Calculated properties

crystal, space group, case, theory, remark, result, measured
Mg4Al, Immm, "(110) surface, ending in Mg4Al over Mg4Al", DFT (r2SCAN), -, surface energy 0.60 J/m2, -
Cd2BaSbAs, "P3m1, trigonal", -, r2SCAN+rVV10, -, sunlight absorbed by an opaque piece 61 %; daylight through a 10 nm film 29 %; width of hyperbolic range 0.00 eV; mean interband ε2 from 800 to 2500 nm 2.3, -
SnNiLa2N, "P21/m, monoclinic", -, DFT (r2SCAN), -, unscreened plasma energy of free electrons 2.02 eV; least unscreened plasma energy over polarisations 0.88 eV; lowest plasmon 12.64 eV; sunlight absorbed by an opaque piece 56 %; daylight through a 10 nm film 39 %; width of hyperbolic range 0.00 eV, -
AlN, "Fm-3m, cubic", Tm on the Al site (TmAl), hybrid DFT (HSE06), 4f levels left out, transition level above valence band (0/-1) 5.66 eV; transition level below conduction band (0/-1) 0.39 eV, -
Ga3SnCN3, Pm, -, DD-r2SCANH, -, calculated band gap 2.04 eV, -
Nb2LiNaSe4, "P-3m1, trigonal", at 300 K, DFT (r2SCAN), -, median speed (heat carriers along the worst direction) 0.99 km/s; median lifetime (heat carriers along the worst direction) 11 ps, -
Ni2HfSi2, "I4/mmm, tetragonal", at 10 GPa, PET-MAD-S 1.6 (machine-learned potential), -, lowest optical phonon at the zone centre (negative if imaginary) 162.8 cm⁻¹, -
TbV4Fe8, I4/mmm, -, DFT (r2SCAN), -, volume 13.6 Å³/atom, -
LaB6, "Pm-3m, cubic", -, DFT-PBEsol, -, bulk modulus 181 GPa, bulk modulus 164 GPa (CaB6 type)
Ga3InN3As, "Cm, monoclinic", +1% biaxial strain in the (010) plane, HISS, -, volume 14.6 Å³/atom, -
Cu3NbTi4, "P4/mmm, tetragonal", -, MACE-MPA-0 (machine-learned potential), doubtful: it relaxed to a cell whose proportions differ from the given one's by over 8%, elastic constant C44 55.52 GPa; Poisson's ratio (Hill average) 0.401, -
AuRuSc2, "Fm-3m, cubic", -, DFT (r2SCAN), -, interband ε2 (0.5 eV) 57; interband ε2 (0.75 eV) 54; interband ε2 (1 eV) 30; interband ε2 (1.25 eV) 15; interband ε2 (1.5 eV) 10; interband ε2 (2 eV) 9.4, -
Cs3Cr2Cl9, P63/mmc, -, r2SCAN+U+rVV10, -, volume 28.1 Å³/atom, volume 28.85 Å³/atom (diffraction)
Y11Pd4Zn9, Cmmm, -, DFT (r2SCAN), -, mean Bader basin volume (Y) 16.9 Å³; mean Bader basin volume (Pd) 26.4 Å³; mean Bader basin volume (Zn) 26.1 Å³, -
Na5Li3S4, Pm, -, MACE-MPA-0+D3(BJ) (machine-learned potential), doubtful: the cell and its end members may not have kept one structure, energy of mixing from Li2S and Na2S in the Pnma structure 8.116 meV/atom, -
PdSc6Sb2, "P-62m, hexagonal", -, DFT (r2SCAN), -, bulk modulus 79 GPa, -
MoLi4O5, "P-1, triclinic", holes in the valence band, r2SCAN + spin-orbit coupling, -, highest power factor over relaxation time (300 K) 17 ×10¹⁰ W/(m K² s); highest power factor over relaxation time (600 K) 20 ×10¹⁰ W/(m K² s); highest power factor over relaxation time (900 K) 21 ×10¹⁰ W/(m K² s), -
HfP2Se6, R3, -, r2SCAN+rVV10 and r2SCAN, -, strongest infrared line 434 cm-1; strongest infrared line's intensity 1230 km/mol; total infrared intensity 2230 km/mol; highest polar longitudinal frequency 503 cm-1, -
Al3Cu2Sr4, "C2/m, monoclinic", -, DFT (r2SCAN), -, resistivity times mean free path along worst axis 36.4 ×10⁻¹⁶ Ω m², -
Zn6SnS7, "R3m, rhombohedral", -, PET-OMat-S (machine-learned potential), -, formation energy -0.71 eV/atom, -
B3As2Sb, I-4m2, +2% biaxial strain in the (001) plane, PET-OMAD-S (machine-learned potential), -, volume 15.3 Å³/atom, -
In3PdCa2, "Pmm2, orthorhombic", -, DFT (r2SCAN), -, interband ε2 (3 eV) 9.1; interband ε2 (5 eV) 4.5, -
Nb2B, I4/mcm, -, DFT (r2SCAN), -, formation energy -0.50 eV/atom, -
Ag2Se2O7, "C2/m, monoclinic", -, DFT (r2SCAN), -, volume 15.2 Å³/atom, -